According to DFT (r2SCAN), orthorhombic Rb4Tl2PbHg8CdS16 in #22 has a net magnetic moment of 0.0 μB/atom.
At the DFT (r2SCAN) level, AgAuZn6 in R-3 shows a volume of 15 Å³/atom.
At the DFT (r2SCAN) level, tetragonal NiPt in #141 shows an interband ε2 (0.5 eV) of 141, an interband ε2 (0.75 eV) of 60, an interband ε2 (1 eV) of 43, an interband ε2 (1.25 eV) of 40, an interband ε2 (1.5 eV) of 40 and an interband ε2 (2 eV) of 24.
At the DFT (r2SCAN) level, rhombohedral Y2NiAl6Si4 in #166 shows a formation energy of -0.5 eV/atom.
At the hybrid DFT (HSE06) level, a nearest-neighbor N(O)–In(Sn) pair in rutile tin dioxide shows a metastable transition level above valence band (0/-1) of 1.26 eV and a metastable transition level below conduction band (0/-1) of 1.58 eV.
At the DFT (r2SCAN) level, WTeS in F-43m shows a states at the Fermi level per eV per atom of its element (W 5d) of 1.13, a states at the Fermi level per eV per atom of its element (Te 5s) of 0.015, a states at the Fermi level per eV per atom of its element (Te 5p) of 0.58 and a states at the Fermi level per eV per atom of its element (S 3p) of 0.23.
At the r2SCAN+U level, triclinic Ba2MoF7 in #1 shows a density of 5.16 g/cm³.
According to DFT (r2SCAN), the (001) surface of Cs3Te22 in I4/m has a work function of 4.6 eV.
According to r2SCAN+rVV10, monoclinic RbLaSnS4 in #11 has a band centre from the valence band top (filled shells, Sn 5s) of -8.28 eV, an electrons per atom (filled shells, Sn 5p) of 2.1, an electrons per atom (filled shells, S 3p) of 4.8 and a band centre from the valence band top (filled shells, S 3p) of -1.74 eV.
At the MACE-MPA-0 (machine-learned potential) level, a Ge(P) center in triclinic Na3MgHP2O8 in #2 (site fraction 1/6) shows a substitution energy of 4.2 eV.
At the DFT (r2SCAN) level, spinel CuRh2Se4 shows an electron phonon coupling lambda of 0.83, a three lowest branches share of lambda of 34 %, a superconducting temperature of 5.5 K, a superconducting temperature anisotropic of 5.5 K, a superconducting temperature by McMillan's formula of 6.0 K and a superconducting temperature by Allen and Dynes formula of 6.3 K. In experiments on it, the electron–phonon coupling constant is 0.64 (cubic spinel, ceramic, by McMillan's formula, specific heat and Tc) and the superconducting temperature is 3.5 K (spinel).
At the HSE06 with spin–orbit coupling level, HgZnSe2 in Cm shows a undoped conductivity over relaxation time (best conducting, 600 K) of 0.00094 ×10¹⁸ per Ω m s, a undoped conductivity over relaxation time (best conducting, 900 K) of 0.027 ×10¹⁸ per Ω m s, a undoped conductivity over relaxation time (second, 600 K) of 0.00081 ×10¹⁸ per Ω m s, a undoped conductivity over relaxation time (second, 900 K) of 0.024 ×10¹⁸ per Ω m s, a undoped conductivity over relaxation time (third, 600 K) of 0.00076 ×10¹⁸ per Ω m s and a undoped conductivity over relaxation time (third, 900 K) of 0.023 ×10¹⁸ per Ω m s.
At the DFT (r2SCAN) level, hexagonal Zr5Sn3S in #193 shows a mean Bader basin volume (Zr) of 16.5 Å³, a mean Bader basin volume (Sn) of 29.3 Å³ and a mean Bader basin volume (S) of 19.7 Å³.
At the DFT (r2SCAN) level, Sr4Pt in Cmce shows a surface energy of the lowest termination of the easiest face of 0.33 J/m² and a work function of the lowest termination of the easiest face of 2.54 eV.
At the DFT (r2SCAN) level, monoclinic Y3Cu2Ge4 in #12 shows an interband ε2 (0.5 eV) of 31, an interband ε2 (0.75 eV) of 21, an interband ε2 (1 eV) of 25, an interband ε2 (1.25 eV) of 23, an interband ε2 (1.5 eV) of 20 and an interband ε2 (2 eV) of 19.
At the DFT (r2SCAN) level, monoclinic LiSrGaP2 in #12 shows a hole mass (along b) of 0.26 m_e, a hole mass (at 8° from c) of 0.66 m_e and a hole mass (at 8° from the normal to the bc plane) of 0.96 m_e.
According to r2SCAN with spin–orbit coupling, Fr2RbScF6 in Fm-3m has a valence spin splitting of 0.00 meV, a valence spin splitting coefficient α of 0.00 eV Å, a conduction spin splitting of 0.00 meV and a conduction spin splitting coefficient α of 0.00 eV Å.
At the hybrid DFT (HSE06) level, a Cd(Ga) center (site 4 of 4) in rhombohedral ordered In0.125Ga0.5Al0.375Sb in #160 (site fraction 1/16) (remark: doubtful) shows a calculated widest gap near the Fermi level of 0.710 eV.
According to DFT (r2SCAN), the Ti5Si3/Si(001) metal-semiconductor junction, with Al segregation has an interface energy of 0.93 J/m².
According to DFT (r2SCAN), a neutral V(N) center (site 3 of 8) in monoclinic ordered In0.5Ga0.125Al0.375N in #8 (32-atom host supercell, chemical potentials taken from the elemental phases) has a formation energy of 4.2 eV.
According to r2SCAN+U, tetragonal SrCr2PaO8 in #119 has an effective density of valence states at 300 K of 1.1e+20 per cm³, a distance to the next valence band of its spin of 2.16 eV and a distance to the valence top of the other spin of 0.12 eV.
According to MS0, MgZn3STe3 in Pmm2 (remark: doubtful) has a hole mass (harmonic mean over directions) of 0.377 m_e.
According to r2SCAN+U, monoclinic Zn2MnWO6 in #14 has a net magnetic moment of 0.0 μB/atom.
According to r2SCAN+rVV10, orthorhombic SrBi5 in #65 has an interband ε2 (0.5 eV) of 116, an interband ε2 (0.75 eV) of 95, an interband ε2 (1 eV) of 61, an interband ε2 (1.25 eV) of 45, an interband ε2 (1.5 eV) of 36 and an interband ε2 (2 eV) of 27.